According to PBEsol, B4 magnesium selenide has an atomic volume of 26.2 Å^3/atom.
According to PBEsol, Pd₂MgY (space group Fm3̄m, No. 225) has an atomic volume of 18.5 Å^3/atom.
At the r²SCAN level, HfBa₂SbO₆ (space group R3m, No. 160) shows an atomic volume of 15.0 Å^3/atom.
At the vdW-DF-C09 level, InAg₂Mg (space group Fm3̄m, No. 225) shows an atomic volume of 18.5 Å^3/atom.
At the PBE level, Bi₃Sr₂F₁₃ (space group Cm, No. 8) shows an atomic volume of 16.2 Å^3/atom.
According to r²SCAN, In₄Rb₅I₉ (space group I4/mmm, No. 139) has an atomic volume of 47.1 Å^3/atom.
According to r²SCAN, Ga₂Pt₄Na (space group P4₂/mnm, No. 136) (spin polarisation off) has an atomic volume of 17.0 Å^3/atom.
In experiments on PtSc2 (Pnma), the volume is 20.24 Å³/atom (diffraction). According to r²SCAN, PtSc₂ (space group Pnma, No. 62) has an atomic volume of 20.4 Å^3/atom.
At the r²SCAN+U level, VCoKSiO₆ (space group C2, No. 5) shows an atomic volume of 12.4 Å^3/atom.
According to PBE, NbWMo2 (space group Fm-3m) has an atomic volume of 16.3 Å^3/atom.
According to r²SCAN+U, CoSr₃O₅ (space group P6₃, No. 173) has an atomic volume of 15.6 Å^3/atom.
According to PBE, Cs2NaCrBr6 (space group Fm-3m) has an atomic volume of 33.7 Å^3/atom.